NbNdNaKO5 (P4/nmm, tetragonal); r2SCAN shifted to the HSE06 gap; refractive index at long wavelengths 1.87; electronic permittivity 3.49; refractive index at 589 nm 1.90; birefringence at long wavelengths 0.012; birefringence at 589 nm 0.015; Abbe number 38
CoTiO3 (R-3); r2SCAN+U shifted to the HSE06 gap; refractive index at long wavelengths 2.28; electronic permittivity 5.18; refractive index at 589 nm 2.37; birefringence at long wavelengths 0.133; birefringence at 589 nm 0.149; Abbe number 18; vs experimental value: electronic permittivity 5.18 (ilmenite, single crystal, in the basal plane, 300 K, far-infrared reflectivity fit)